NbCo3 (space group P63mc); HSE06+D3; net moment: 1.48 μB per atom [measured: NbCo3 (C15, Fd-3m): saturation moment per atom = 0.128 μB]
alpha-manganese tetrafluoride; r²SCAN+U (remark: the magnetic order is undecided); net moment: 0.00 μB per atom
Zr6O2N (space group Pnnm); DFT-r2SCAN; net moment: 0.00 μB per atom
CrTeSe (space group P3m1); r²SCAN+rVV10; net moment: 0.83 μB per atom
La2Sr2O5 (space group Cmcm); r²SCAN+rVV10; net moment: 0.00 μB per atom
monoclinic lithium metatitanate; DFT-r2SCAN; net moment: 0.00 μB per atom
Rh13Pt3 (space group Amm2); DFT-PBEsol; net moment: 0.00 μB per atom
Hg3(BF4)2ClF3 (space group R-3); HSE06+D3; net moment: 0.00 μB per atom
SrAg2Rb3F9 (space group C2/m); DFT-r2SCAN; net moment: 0.00 μB per atom
RuNaO3 (space group R-3); DFT-HSE06; net moment: 0.00 μB per atom
B20 manganese monosilicide (space group P2_13); revTPSS; net moment: 0.50 μB per atom [measured: saturation moment per atom = 0.2 μB (cubic B20, single crystal, SQUID magnetometry)]
Ru2BiO5 (space group P2_1/c); r²SCAN+rVV10; net moment: 0.06 μB per atom